{"formula": "GeSiTe3", "sg": "P-31m", "case": "temperature: 600 K", "xc": "r²SCAN+rVV10", "remark": "metallic, and in good metals electrons carry most of the heat; the lattice part leaves out scattering by electrons, so may be too high", "phonon thermal conductivity [W/m·K]": 1.2, "lattice thermal conductivity κ_l in the absence of isotopic disorder [W/m·K]": 1.2, "lattice thermal conductivity κ_L for 100 nm grains [W/m·K]": 0.98, "lattice contribution to the thermal diffusivity [mm²/s]": 0.84, "constant-volume volumetric heat capacity ρc_v [MJ/(m³ K)]": 1.41, "anharmonic phonon linewidth as a percentage of phonon frequency (weighted by heat capacity)": 5.0}
{"formula": "NiCr2S4", "sg": "C2/m", "case": "temperature: 300 K", "xc": "r²SCAN", "phonon thermal conductivity [W/m·K]": 6.4, "lattice thermal conductivity κ_l in the absence of isotopic disorder [W/m·K]": 6.4, "lattice thermal conductivity κ_L for 100 nm grains [W/m·K]": 4.4, "lattice contribution to the thermal diffusivity [mm²/s]": 2.8, "constant-volume volumetric heat capacity ρc_v [MJ/(m³ K)]": 2.27, "anharmonic phonon linewidth as a percentage of phonon frequency (weighted by heat capacity)": 1.5}
{"formula": "Zr3Ni4Sb2As2", "sg": "I-42m", "case": "at 300 K", "xc": "r²SCAN", "phonon thermal conductivity along the a axis [W/m·K]": 7.0, "b-axis lattice thermal conductivity [W/m·K]": 7.0, "lattice thermal conductivity along the c axis [W/m·K]": 6.8}
{"formula": "CoAs2", "sg": "P21/c", "case": "temperature: 300 K", "xc": "r²SCAN", "phonon thermal conductivity [W/m·K]": 28, "lattice thermal conductivity κ_l in the absence of isotopic disorder [W/m·K]": 28, "lattice thermal conductivity κ_L for 100 nm grains [W/m·K]": 15, "lattice contribution to the thermal diffusivity [mm²/s]": 11, "constant-volume volumetric heat capacity ρc_v [MJ/(m³ K)]": 2.45, "anharmonic phonon linewidth as a percentage of phonon frequency (weighted by heat capacity)": 0.28, "experimental value": "thermal conductivity = 11.7 W/(m K) (polycrystal, 300 K, total thermal conductivity)"}
{"formula": "alpha-MgSO4", "case": "temperature: 300 K", "xc": "r²SCAN", "phonon thermal conductivity along the a axis [W/m·K]": 13, "b-axis lattice thermal conductivity [W/m·K]": 7.9, "lattice thermal conductivity along the c axis [W/m·K]": 7.1}
{"formula": "Y2S3", "sg": "Pnma", "case": "at 300 K", "xc": "r²SCAN", "phonon thermal conductivity [W/m·K]": 3.7, "lattice thermal conductivity κ_l in the absence of isotopic disorder [W/m·K]": 3.7, "lattice thermal conductivity κ_L for 100 nm grains [W/m·K]": 2.8, "lattice contribution to the thermal diffusivity [mm²/s]": 2.1, "constant-volume volumetric heat capacity ρc_v [MJ/(m³ K)]": 1.76, "anharmonic phonon linewidth as a percentage of phonon frequency (weighted by heat capacity)": 1.6}
{"formula": "ScSbO4", "sg": "P21/c", "case": "temperature: 600 K", "xc": "r²SCAN", "phonon thermal conductivity [W/m·K]": 9.8, "lattice thermal conductivity κ_l in the absence of isotopic disorder [W/m·K]": 9.8, "lattice thermal conductivity κ_L for 100 nm grains [W/m·K]": 7.0, "lattice contribution to the thermal diffusivity [mm²/s]": 3.1, "constant-volume volumetric heat capacity ρc_v [MJ/(m³ K)]": 3.21, "anharmonic phonon linewidth as a percentage of phonon frequency (weighted by heat capacity)": 2.5}
{"formula": "calcium ferrite-type MgAl2O4", "case": "temperature: 300 K", "xc": "r²SCAN", "phonon thermal conductivity along the a axis [W/m·K]": 6.1, "b-axis lattice thermal conductivity [W/m·K]": 16, "lattice thermal conductivity along the c axis [W/m·K]": 6.5, "experimental value": "MgAl2O4 (spinel, Fd-3m): thermal conductivity = 0.15 W/(cm K) (single crystal, 298 K), thermal conductivity = 15.1 W/(m K) (ceramic)"}
{"formula": "Y3MnInS7", "sg": "P63", "case": "temperature: 300 K", "xc": "r²SCAN", "phonon thermal conductivity along the a axis [W/m·K]": 1.0, "b-axis lattice thermal conductivity [W/m·K]": 1.0, "lattice thermal conductivity along the c axis [W/m·K]": 1.6}
{"formula": "CaV(BO3)2", "sg": "P-1", "case": "at 600 K", "xc": "r²SCAN+U", "phonon thermal conductivity [W/m·K]": 4.5, "lattice thermal conductivity κ_l in the absence of isotopic disorder [W/m·K]": 4.6, "lattice thermal conductivity κ_L for 100 nm grains [W/m·K]": 3.9, "lattice contribution to the thermal diffusivity [mm²/s]": 1.3, "constant-volume volumetric heat capacity ρc_v [MJ/(m³ K)]": 3.43, "anharmonic phonon linewidth as a percentage of phonon frequency (weighted by heat capacity)": 3.4}
{"formula": "olivine-type Mg2SiS4", "case": "temperature: 600 K", "xc": "r²SCAN", "phonon thermal conductivity [W/m·K]": 2.5, "lattice thermal conductivity κ_l in the absence of isotopic disorder [W/m·K]": 2.5, "lattice thermal conductivity κ_L for 100 nm grains [W/m·K]": 2.1, "lattice contribution to the thermal diffusivity [mm²/s]": 1.2, "constant-volume volumetric heat capacity ρc_v [MJ/(m³ K)]": 1.99, "anharmonic phonon linewidth as a percentage of phonon frequency (weighted by heat capacity)": 3.5}
{"formula": "MgZrCl6", "sg": "P-31c", "case": "temperature: 300 K", "xc": "r²SCAN+rVV10", "phonon thermal conductivity [W/m·K]": 1.8, "lattice thermal conductivity κ_l in the absence of isotopic disorder [W/m·K]": 1.8, "lattice thermal conductivity κ_L for 100 nm grains [W/m·K]": 1.4, "lattice contribution to the thermal diffusivity [mm²/s]": 1.2, "constant-volume volumetric heat capacity ρc_v [MJ/(m³ K)]": 1.50, "anharmonic phonon linewidth as a percentage of phonon frequency (weighted by heat capacity)": 3.5}
{"formula": "AlPSe3S", "sg": "P1", "case": "temperature: 300 K", "xc": "r²SCAN+rVV10", "phonon thermal conductivity [W/m·K]": 4.6, "lattice thermal conductivity κ_l in the absence of isotopic disorder [W/m·K]": 4.7, "lattice thermal conductivity κ_L for 100 nm grains [W/m·K]": 3.0, "lattice contribution to the thermal diffusivity [mm²/s]": 3.1, "constant-volume volumetric heat capacity ρc_v [MJ/(m³ K)]": 1.46, "anharmonic phonon linewidth as a percentage of phonon frequency (weighted by heat capacity)": 0.95}
{"formula": "SrMgNi(PO4)2", "sg": "P-1", "case": "temperature: 600 K", "xc": "r²SCAN+U", "phonon thermal conductivity along the a axis [W/m·K]": 1.9, "b-axis lattice thermal conductivity [W/m·K]": 1.6, "lattice thermal conductivity along the c axis [W/m·K]": 1.5}
{"formula": "AuInS2", "sg": "P63/mmc", "case": "at 600 K", "xc": "r²SCAN", "phonon thermal conductivity along the a axis [W/m·K]": 2.6, "b-axis lattice thermal conductivity [W/m·K]": 2.6, "lattice thermal conductivity along the c axis [W/m·K]": 5.9}
{"formula": "Cu3(PO4)2", "sg": "P-1", "case": "temperature: 300 K", "xc": "r²SCAN", "phonon thermal conductivity [W/m·K]": 5.5, "lattice thermal conductivity κ_l in the absence of isotopic disorder [W/m·K]": 5.6, "lattice thermal conductivity κ_L for 100 nm grains [W/m·K]": 4.0, "lattice contribution to the thermal diffusivity [mm²/s]": 2.2, "constant-volume volumetric heat capacity ρc_v [MJ/(m³ K)]": 2.56, "anharmonic phonon linewidth as a percentage of phonon frequency (weighted by heat capacity)": 2.0}
{"formula": "wurtzite-derived BeSiN2", "case": "temperature: 600 K", "xc": "r²SCAN", "phonon thermal conductivity along the a axis [W/m·K]": 53, "b-axis lattice thermal conductivity [W/m·K]": 51, "lattice thermal conductivity along the c axis [W/m·K]": 54}
{"formula": "Zn2TaN3", "sg": "Cmc21", "case": "temperature: 300 K", "xc": "r²SCAN", "phonon thermal conductivity along the a axis [W/m·K]": 21, "b-axis lattice thermal conductivity [W/m·K]": 22, "lattice thermal conductivity along the c axis [W/m·K]": 25}
{"formula": "AuIrS2", "sg": "P63/mmc", "case": "temperature: 300 K", "xc": "r²SCAN", "phonon thermal conductivity along the a axis [W/m·K]": 38, "b-axis lattice thermal conductivity [W/m·K]": 38, "lattice thermal conductivity along the c axis [W/m·K]": 49}
{"formula": "CoGaRhO4", "sg": "P4122", "case": "temperature: 300 K", "xc": "r²SCAN+U", "phonon thermal conductivity [W/m·K]": 34, "lattice thermal conductivity κ_l in the absence of isotopic disorder [W/m·K]": 34, "lattice thermal conductivity κ_L for 100 nm grains [W/m·K]": 12, "lattice contribution to the thermal diffusivity [mm²/s]": 12, "constant-volume volumetric heat capacity ρc_v [MJ/(m³ K)]": 2.88, "anharmonic phonon linewidth as a percentage of phonon frequency (weighted by heat capacity)": 0.81}
{"formula": "huntite-type DyAl3(BO3)4", "case": "temperature: 300 K", "xc": "r²SCAN", "phonon thermal conductivity [W/m·K]": 10, "lattice thermal conductivity κ_l in the absence of isotopic disorder [W/m·K]": 10, "lattice thermal conductivity κ_L for 100 nm grains [W/m·K]": 7.5, "lattice contribution to the thermal diffusivity [mm²/s]": 3.7, "constant-volume volumetric heat capacity ρc_v [MJ/(m³ K)]": 2.69, "anharmonic phonon linewidth as a percentage of phonon frequency (weighted by heat capacity)": 1.0}
{"formula": "ordered Mg0.5Zn0.5O", "sg": "Pna21", "case": "temperature: 300 K", "xc": "r²SCAN", "phonon thermal conductivity along the a axis [W/m·K]": 24, "b-axis lattice thermal conductivity [W/m·K]": 24, "lattice thermal conductivity along the c axis [W/m·K]": 28}
{"formula": "BaZnCl4", "sg": "Pbcn", "case": "temperature: 300 K", "xc": "r²SCAN+rVV10", "phonon thermal conductivity along the a axis [W/m·K]": 0.89, "b-axis lattice thermal conductivity [W/m·K]": 0.58, "lattice thermal conductivity along the c axis [W/m·K]": 0.55}
{"formula": "LiZnPSe4", "sg": "I-4", "case": "temperature: 300 K", "xc": "r²SCAN+rVV10", "phonon thermal conductivity along the a axis [W/m·K]": 2.4, "b-axis lattice thermal conductivity [W/m·K]": 2.4, "lattice thermal conductivity along the c axis [W/m·K]": 3.0}
{"formula": "MgIn2Se4", "sg": "R-3m", "case": "temperature: 300 K", "xc": "r²SCAN+rVV10", "phonon thermal conductivity along the a axis [W/m·K]": 8.9, "b-axis lattice thermal conductivity [W/m·K]": 8.9, "lattice thermal conductivity along the c axis [W/m·K]": 1.4}
{"formula": "YTiSbO6", "sg": "P312", "case": "at 300 K", "xc": "r²SCAN", "phonon thermal conductivity along the a axis [W/m·K]": 9.4, "b-axis lattice thermal conductivity [W/m·K]": 9.4, "lattice thermal conductivity along the c axis [W/m·K]": 7.4}
{"formula": "La2ScAlS6", "sg": "P21/c", "case": "temperature: 300 K", "xc": "r²SCAN", "phonon thermal conductivity [W/m·K]": 2.4, "lattice thermal conductivity κ_l in the absence of isotopic disorder [W/m·K]": 2.4, "lattice thermal conductivity κ_L for 100 nm grains [W/m·K]": 1.8, "lattice contribution to the thermal diffusivity [mm²/s]": 1.4, "constant-volume volumetric heat capacity ρc_v [MJ/(m³ K)]": 1.74, "anharmonic phonon linewidth as a percentage of phonon frequency (weighted by heat capacity)": 2.6}
{"formula": "Sr3ErRhO6", "sg": "R-3c", "case": "at 600 K", "xc": "r²SCAN", "phonon thermal conductivity along the a axis [W/m·K]": 2.3, "b-axis lattice thermal conductivity [W/m·K]": 2.3, "lattice thermal conductivity along the c axis [W/m·K]": 4.0}
{"formula": "Ru2TiSi", "sg": "Fm-3m", "case": "at 300 K", "xc": "r²SCAN", "phonon thermal conductivity [W/m·K]": 33, "lattice thermal conductivity κ_l in the absence of isotopic disorder [W/m·K]": 42, "lattice thermal conductivity κ_L for 100 nm grains [W/m·K]": 23, "lattice contribution to the thermal diffusivity [mm²/s]": 12, "constant-volume volumetric heat capacity ρc_v [MJ/(m³ K)]": 2.77, "anharmonic phonon linewidth as a percentage of phonon frequency (weighted by heat capacity)": 0.32}
{"formula": "Cu3Cr8SnS16", "sg": "R3m", "case": "at 300 K", "xc": "r²SCAN", "remark": "metallic, and in good metals electrons carry most of the heat; the lattice part leaves out scattering by electrons, so may be too high", "phonon thermal conductivity along the a axis [W/m·K]": 11, "b-axis lattice thermal conductivity [W/m·K]": 11, "lattice thermal conductivity along the c axis [W/m·K]": 12}
{"formula": "InSbSe", "sg": "Cm", "case": "temperature: 300 K", "xc": "r²SCAN+rVV10", "phonon thermal conductivity [W/m·K]": 3.0, "lattice thermal conductivity κ_l in the absence of isotopic disorder [W/m·K]": 3.0, "lattice thermal conductivity κ_L for 100 nm grains [W/m·K]": 1.9, "lattice contribution to the thermal diffusivity [mm²/s]": 2.2, "constant-volume volumetric heat capacity ρc_v [MJ/(m³ K)]": 1.36, "anharmonic phonon linewidth as a percentage of phonon frequency (weighted by heat capacity)": 1.1}
{"formula": "antiperovskite Li3OBr", "sg": "Pm-3m", "case": "temperature: 300 K", "xc": "r²SCAN", "phonon thermal conductivity [W/m·K]": 5.1, "lattice thermal conductivity κ_l in the absence of isotopic disorder [W/m·K]": 5.3, "lattice thermal conductivity κ_L for 100 nm grains [W/m·K]": 3.9, "lattice contribution to the thermal diffusivity [mm²/s]": 1.8, "constant-volume volumetric heat capacity ρc_v [MJ/(m³ K)]": 2.79, "anharmonic phonon linewidth as a percentage of phonon frequency (weighted by heat capacity)": 4.1}